Computed values

We ran PBEsol on Zr2Si2TeSe (P4mm) (biaxial ε∥ = +1%, (110) plane) and found that its mean atomic volume is 19.9 Å³/atom.
We ran r2SCAN+rVV10 on Cs2W3Mo3Te6 (P-6) and found that its mean atomic volume is 29.3 Å³/atom.
We ran MACE-MPA-0 (machine-learned potential) on WP2 (Cmc21) and found that its mean atomic volume is 14.6 Å³/atom. Experimentally, WP2 (Cmc21) has a volume of 14.64 Å³/atom (diffraction).
When TiTaVO6 (P42nm) is calculated with r2SCAN, the mean atomic volume is 10.8 Å³/atom.